formula; symmetry; system; method; remark; result; experiment
monoclinic ordered TaSe1.5S1.5; P2_1/m; -; vdW-DF3-opt2; -; E_exfol 24.8 meV Å⁻²; -
hexagonal Hf3In2RhZr3; P-62m; -; r2SCAN with the coupling to phonons; -; linear specific heat coefficient at the r2SCAN level 44.65 mJ/(mol K²); -
Li2AgCd; Fm-3m; -; anisotropic Eliashberg theory in r2SCAN; -; anisotropic Eliashberg Tc (r2SCAN) 0.9 K; -
AlGdO3 perovskite; -; -; r2SCAN; -; formation energy from the elements -3.58 eV per atom; formation enthalpy = -1785 kJ/mol (perovskite, 298 K)
BP:Be ([Be] = 10^18.5 cm⁻³, growth temperature 1100 °C, anion share 1); -; -; r2SCAN; -; "log10 of the p-type carrier density in 1/cm³ 18.27; log10(compensating charge concentration [cm^-3]) 14.18; chemical-potential supersaturation 0.0939 eV"; -
triclinic FLiO4PV; P-1; -; r2SCAN; -; "theoretical density 3.28 g/cm3; signed distance to the hull of all other phases (positive above) -13 meV/atom; cohesive energy of the solid 5.45 eV per atom"; -
BeB; R-3m; -; PBE; -; "G-modulus 72 GPa; E-modulus 192 GPa"; -
graphite (C); P6_3/mmc; +0.5% (0001) biaxial strain; optB88-vdW; -; V/N 8.9 Å³ per atom; unstrained C (P63/mmc): volume = 8.82 Å³/atom (diffraction)
tetragonal O2TeY2; I4/mmm; -; derived from a search for surface states (r2SCAN); -; surface-to-bulk band gap ratio (semilocal DFT) 95 %; -
trigonal FO2V; P3_2; -; r2SCAN+U; -; "G-modulus 47.8 GPa; E-modulus 120 GPa"; -
KBePO4; R3; -; r2SCAN; -; "theoretical density 2.65 g/cm3; signed distance to the hull of all other phases (positive above) 25 meV/atom; cohesive energy of the solid 5.43 eV per atom"; -
monoclinic Lu2O3S3Y2; Pm; -; r2SCAN; doubtful: it includes the strain energy of another functional's geometry; energy of mixing ΔE_mix (reference states: Y4O3S3 and Lu4O3S3, both in space group Pm) 5.296 meV/atom; -